{"compound": "wolframite-type MgWO4", "space_group": "P2/c", "method": "DSH", "calculated band gap [eV]": 6.1, "expt.": "optical gap 4.17 eV (at an unstated temperature, by ultraviolet–visible spectroscopy, on a sample made by solid-state reaction)"}
{"compound": "zinc-blende CdS", "space_group": "F-43m", "method": "PBEsol", "calculated band gap [eV]": 1.0, "expt.": "band gap 2.42 eV (sphalerite, 298 K)"}
{"compound": "α-Sn2P2O7", "space_group": "P21/c", "method": "HSE06", "calculated band gap [eV]": 4.7}
{"compound": "Mo₆MnTe₆", "space_group": "C2/m", "method": "HSE06", "calculated band gap [eV]": 0.0}
{"compound": "CdZnGeSe4", "space_group": "I-4", "system": "-3% biaxial strain in the (001) plane", "method": "HSE06", "calculated band gap [eV]": 1.9}
{"compound": "Ga₂NP", "system": "(110)-oriented slab, about 9 Å thick (on the ordered crystal's own axes)", "method": "r2SCAN", "calculated band gap [eV]": 1.7}
{"compound": "TiZrO₄", "space_group": "P-42₁m", "method": "GW (G0W0@r²SCAN)", "calculated band gap [eV]": 3.9, "expt.": "TiZrO4 (alloy, Pbcn): band gap 3.65 eV (diffuse reflectance at room temperature)"}
{"compound": "C13H14O3S", "space_group": "P-1", "method": "HSE06", "calculated band gap [eV]": 4.2}
{"compound": "CuAlTe2", "space_group": "I-42d", "method": "HSE06+D3", "calculated band gap [eV]": 2.3, "expt.": "band gap 2.06 eV (chalcopyrite, 300 K)"}
{"compound": "AuAgMg₃", "space_group": "C2/m", "method": "r2SCAN", "calculated band gap [eV]": 0.0}
{"compound": "CdLa₃LiO₆", "space_group": "R-3c", "method": "r²SCAN0", "calculated band gap [eV]": 5.5}
{"compound": "(100) RhRu₃ surface", "space_group": "Imm2", "system": "5.4 Å film", "method": "HSEsol", "calculated band gap [eV]": 0.0}
{"compound": "YScO3", "space_group": "P21/m", "system": "on the lattice of LaScO3", "method": "RS-DDH", "calculated band gap [eV]": 5.8, "expt.": "YScO3 (phase not stated): band gap 5.8 eV (film, co-sputtered on Ge)"}
{"compound": "Pt₄Ti₂ZrSb₄", "space_group": "I-42m", "method": "HSE06", "calculated band gap [eV]": 1.6}
{"compound": "Co2Cu5", "space_group": "C2/m", "system": "(100) surface, 12.3 Å film", "method": "HSE06", "calculated band gap [eV]": 0.0}
{"compound": "Ti₄Sr₃RaO₁₂", "space_group": "Im-3m", "method": "HSE06", "calculated band gap [eV]": 3.3}
{"compound": "Mo₃Te₂S₄", "space_group": "P3m1", "method": "HSE06", "calculated band gap [eV]": 0.0}
{"compound": "Zn₃PdRh₂Zr₃", "space_group": "P-62m", "method": "r2SCAN", "calculated band gap [eV]": 0.0}
{"compound": "Mg₂SiSe₄", "space_group": "Fd-3m", "system": "at 1.5 GPa", "method": "HSE06", "calculated band gap [eV]": 1.1}
{"compound": "Ni₅Co₂Fe₅", "space_group": "C2/m", "system": "+2.25% shear strain between [010] and [001]", "method": "HSE06", "calculated band gap [eV]": 0.0}
{"compound": "C₇H₁₀N₂O₅", "space_group": "P2₁", "method": "HSE06", "calculated band gap [eV]": 5.8}
{"compound": "VNb₂Ba₃O₉", "space_group": "P-3m1", "method": "HSE06", "calculated band gap [eV]": 1.4}
{"compound": "AgHoSrTe₃", "space_group": "P2₁/m", "method": "HSE06", "remark": "4f levels left out", "calculated band gap [eV]": 1.2}
{"compound": "AgLi₂SiO₄", "space_group": "C2/c", "method": "HSE06", "calculated band gap [eV]": 2.0}